Simulation summary

With PW91, we obtain for Cr4MnVO8 (F-43m) (remark: not the ground state) a largest atomic spin magnetic moment of 4.206 μ_B and a ΔH_mix relative to Cr2VO4 (Fd-3m) and Cr2MnO4 (Fd-3m) of 2.374 meV per atom.
With r²SCAN, we obtain for Ba2FeAlO5 (Imma) a largest atomic spin magnetic moment of 4.020 μ_B.
Calculations on a neutral vacancy on the silicon sublattice (V_Si) (site 1 of 3) in ordered Ge1.5Si1.5N4 (Pm) (28 atoms per supercell) with PBEsol (remark: doubtful) yield a largest atomic spin magnetic moment of 0.352 μ_B.
Calculations on the (001) surface of rutile vanadium dioxide (P4_2/mnm) (7.0 Å thick) with HSE06 (remark: doubtful) yield a largest atomic spin magnetic moment of 1.020 μ_B.
Calculations on iron(III) bromide (FeBr3) (R-3) with PBE yield a largest atomic spin magnetic moment of 3.710 μ_B. Measurements on it find an ordered moment of 4.9 μB (single crystal, for Fe, 4.8 K, single-crystal neutron diffraction).
With PW91, we obtain for chromium(III) fluoride (CrF3) (R-3c) a largest atomic spin magnetic moment of 2.724 μ_B. When it is measured, the ordered moment is 3 μB (for Cr, 4.2 K).